First-principles data

| formula | symmetry | system | functional | remark | result | measured |
|---|---|---|---|---|---|---|
| zinc-blende GaP | F-43m, #216 | - | DFT-HSE06 | - | calculated lowest direct bandgap 2.80 eV; calculated electronic band gap Eg with SOC included 2.23 eV | smallest direct gap = 2.77 eV (E0 transition), band gap = 2.26 eV (300 K) |
| C13H12Br2N4OZn | P-1, #2 | - | DFT-r2SCAN | - | non-SOC r2SCAN band gap 1.80 eV | - |
| Zr8ON8 | R3m | - | DFT-r2SCAN | - | average surface energy of the equilibrium crystal shape 0.66 J m⁻²; fractional area of the dominant set of symmetry-equivalent faces on the Wulff polyhedron 77 %; flatness of the equilibrium crystal shape 6.29; elongation of the equilibrium crystal habit 1; sphericity of the equilibrium crystal shape 0.55; E_f of a 5 nm nanoparticle -1.906 eV per atom | - |
| SmO2H2Cl | Pnma, #62 | electron transport | r2SCAN with spin–orbit coupling | - | absolute Seebeck coefficient S(T = 300 K) at doping level N = 1e+18 cm⁻³ -491 μV/K; absolute Seebeck coefficient S(T = 300 K) at doping level N = 1e+19 cm⁻³ -296 μV/K; absolute Seebeck coefficient S(T = 300 K) at doping level N = 1e+20 cm⁻³ -128 μV/K; absolute Seebeck coefficient S(T = 300 K) at doping level N = 1e+21 cm⁻³ -35 μV/K | - |
| Li2CdSnS4 | Pmn21 | Li on Sn's site | r2SCAN with HSE06 band edges | - | number of unpaired spins in charge state +3 0.00; number of unpaired spins in charge state +1 0.00; number of unpaired spins in charge state -1 0.00; number of unpaired spins in charge state -2 1; number of unpaired spins in charge state -3 0.00 | - |
| CoTiSc | P4/nmm, #129 | - | DFT-r2SCAN | - | formation enthalpy -0.13 eV per atom | - |
| Ca2MgBi2 | P21/c | - | r2SCAN+rVV10 | - | shear modulus 18.9 GPa; E 48.1 GPa; Poisson's coefficient ν 0.27; theoretical density 5.56 g cm⁻³; B 34.6 GPa; universal elastic anisotropy (AU) 0.49 | - |
| CrB-type NbB | - | - | HSE06 with spin–orbit coupling | - | Seebeck coefficient Sc of the undoped material at 300 K -8 μV/K; Seebeck coefficient Sc of the undoped material at 600 K -17 μV/K; Seebeck coefficient Sc of the undoped material at 900 K -23 μV/K | - |
| ZrTiGa6 | P4/mmm | - | DFT-r2SCAN | - | wavelength of the reflectance dip 560 nm; reflectivity at the dip 52 % | - |
| amorphous Si2N2O | - | Ni on Si's site | DFT-HSE06 | this method missed its lab check in oxides; a learned potential made the glass | σ of the vertical level E − EV over sites, q = 0 → -1 0.95 eV; σ of the vertical level E − EV over sites, q = -1 → -2 0.76 eV; σ of the vertical level E − EV over sites, q = -2 → -1 0.63 eV | - |
| NpLaSr2P4 | P2/m, #10 | - | r2SCAN+rVV10 | - | V/N 26.9 Å³ per atom | - |
| Ga4In3AgSr2 | P-4m2, #115 | - | DFT-r2SCAN | - | dNN(In–Ga) 2.67 Å; dNN(Ag–Ga) 2.74 Å; dNN(Sr–Ga) 3.48 Å | - |
| Be2Cd2MgTe5 | I-4m2, #119 | - | DFT-PBEsol | - | lowest ω_opt(Γ) (< 0 if imaginary) 29.35 cm^-1; average ε∞ 7.650; isotropically averaged refractive index n(λ → ∞) 2.766 | - |
| OsAlO4 | I4_1md, #109 | - | DFT-r2SCAN | - | V/N 9.9 Å³ per atom | - |
| SnIn2Ag2S6 | C2/m, #12 | - | DFT-r2SCAN | - | main component Vzz of the EFG tensor at Sn 1.72 ×10²¹ V/m²; EFG asymmetry parameter η at the Sn site 0.83 | - |
| La2LiS3 | C2/m, #12 | - | DFT-r2SCAN | - | formation enthalpy -2.18 eV per atom | - |
| Cr2V | Cmcm, #63 | - | DFT-r2SCAN | - | incompressibility 113 GPa | - |
| orthorhombic MnErO3 | - | at 300 K | r2SCAN+U | - | lattice contribution to the thermal conductivity parallel to a 4.6 W/m·K; κL,b 5.6 W/m·K; lattice thermal conductivity κl in the c direction 5.2 W/m·K | - |
| Sc5Si9 | Amm2, #38 | - | DFT-PBEsol | - | V/N 16.4 Å³ per atom | - |
| Sm2Bi2Ti3O12 | I4/mmm | - | DFT-r2SCAN | - | B 143 GPa | - |
| AmAlBa2O5 | P2_1, #4 | - | DFT-HSE06 | - | calculated lowest direct bandgap 2.72 eV | - |
| Ba4SeS3 | Cmmm, #65 | Cl substitutional on S (ClS), site 4e at 0.25 0.25 0, in the growth that favours it most | r2SCAN+rVV10 with HSE06 band edges | further charges may be stable | formation energy (charge +1, Fermi level at VBM) -2.75 eV; formation energy (charge 0, Fermi level at VBM) 0.20 eV | - |
| Zr2CoAg | P4/mmm | - | DFT-r2SCAN | - | real permittivity ε′ at 633 nm -1.8; Im(ε) at 633 nm 15 | - |
| TiS2 | R-3m, #166 | - | r2SCAN+rVV10 | - | electron density-of-states effective mass 2.2 m₀; CB effective density of states at 300 K 8.4e+19 per cm³; energy separation to the next conduction band 1.42 eV; mh* 0.25 m₀; DOS effective mass m*_DOS (holes) 0.78 m₀; valence-band effective DOS at 300 K 1.7e+19 per cm³ | - |
| delafossite CuAlO2 | R-3m | - | PBEsol+DMFT | - | largest persistent d-electron local moment in the paramagnet 0.007 μB; maximum instantaneous local moment of a d shell 0.365 μB | - |
| MgCuCl3 | P2_1/m, #11 | - | DFT-HSE06 | - | calculated VBM–CBM gap 3.81 eV | - |
| Pd5CuBi2 | Pmma | - | DFT-r2SCAN | - | unscreened Drude plasma energy 3.76 eV; lowest bare plasma energy over all polarisations 3.21 eV; LSPR quality factor −ε′/ε″ (λ = 633 nm) 0.21; solar energy absorption of an opaque layer 38 %; T_lum (film thickness 10 nm) 23 %; width of the hyperbolic region 0.00 eV | - |
| Ir4Si5 | P21/m | - | DFT-r2SCAN | - | max. phonon frequency 506 cm^-1; phonon band centre 252 cm^-1; Debye temperature from the first moment of the phonon density of states 484 K; max. phononic bandgap width 48 cm^-1; vibrational zero-point energy 46.9 meV/atom; constant-volume specific heat capacity at 298 K 0.214 J/(g K) | - |
| PtSc2Ge2 | C2/m, #12 | - | DFT-r2SCAN | - | Ge 4p orbital occupancy per atom 3.2; mean energy of the filled germanium 4p states measured from the Fermi level -3.58 eV | - |
| AuAg3 | I4/mmm, #139 | - | DFT-r2SCAN | - | shear modulus 29.8 GPa; E 82.3 GPa; Poisson's coefficient ν 0.38; theoretical density 12.5 g cm⁻³; B 114 GPa; universal elastic anisotropy (AU) 1.2 | - |
| C6H6BrFeNO3S2 | P2_1/c, #14 | - | r2SCAN+rVV10 | - | N 2p orbital occupancy per atom 2.8; N 2p-band center vs. VBM (occupied states) -5.03 eV; H 1s orbital occupancy per atom 0.6; H 1s-band center vs. VBM (occupied states) -5.30 eV; Fe 3d orbital occupancy per atom 6.8; Fe 3d-band center vs. VBM (occupied states) -2.22 eV | - |
| BaHgZn4 | P6/mmm | no spin | DFT-r2SCAN | - | formation enthalpy -0.17 eV per atom | - |